DFT results

Within PBEsol, GaBSb2 [P-4m2] is found to have a C44 of 53.74 GPa, an isotropic Poisson ratio (VRH) of 0.247, a calculated Vickers hardness (empirical relation) of 6.575 GPa, a longitudinal acoustic velocity (polycrystalline average) of 4.695 km s⁻¹, an aggregate shear-wave velocity VS of 2.720 km s⁻¹ and a Debye temperature from elastic constants of 316.7 K.
HfTiB4 [P6/mmm] was studied in PBEsol, Reuss's bound at 300 K, where its PBEsol Reuss bulk modulus KR at room temperature equals 251.9 GPa.
Within AM05, L12 Pd3Sn is found to have a computed electronic band gap of 0.00 eV.
Within PBEsol, Mg3CdO4 [Pm-3m] is found to have a bulk elastic modulus of 155 GPa.
vanadium monoselenide [P63/mmc] was studied in PBEsol (remark: not the ground state), where its net magnetic moment μ equals 1.00 μB per atom.
LiSiON [Pca21] was studied in at 0 K, r²SCAN, where its largest clamped electro-optic coefficient equals 1.47 pm/V, its clamped n³r along the optimal direction equals 9.0 pm/V and its largest clamped electro-optic figure of merit n³r/ε with ε along the field equals 1.07 pm/V.
Sc3HgC [Pm-3m] was studied in r²SCAN, for the best-conducting or the mean polarisation, where its lowest plasmon excitation energy (polarization-averaged or polarized along the best-conducting direction) equals 13.73 eV.
In the lab, W (Im-3m) shows a shear modulus of 160.6 GPa (293 K), a Young's modulus of 407 GPa (bcc, 298 K), a C11 of 501 GPa (cubic, single crystal, 293 K), a C12 of 198 GPa (bcc) and a C44 of 160 GPa (bcc). W [Im-3m] was studied in PBEsol, where its VRH shear modulus G equals 154.7 GPa, its Hill Young's modulus EH equals 400.8 GPa, its C11 equals 546.4 GPa, its C12 equals 216.0 GPa, its C44 equals 148.1 GPa and its highest Γ-point phonon frequency of the simulation cell equals 181.4 cm^-1.
Within r²SCAN+U, NiMnCl4 [P21212] is found to have a computed direct gap Eg^dir of 2.49 eV.
Ti4Mo2ZnGe [P4/mmm] was studied in r2SCAN, where its ΔHf equals -0.30 eV/atom.
Within time-dependent LDA, antifluorite Li2S [Fm-3m] is found to have a main EELS peak energy (TDDFT) of 18.2 eV.
As measured, CrAu4 (I4/m) has an ordered moment of 3.2 μB (Au4X structure, for Cr, literature magnetic measurement). Within r2SCAN, CrAu4 [I4/m] is found to have a site magnetic moment (max.) of 3.78 μB, a spontaneous magnetization of 0.00 T, an unsigned degree of spin polarisation at EF of 0.0 % and a magnetic energy difference ΔE = E_other − EFM (lowest-energy other order) of -98 meV per magnetic atom.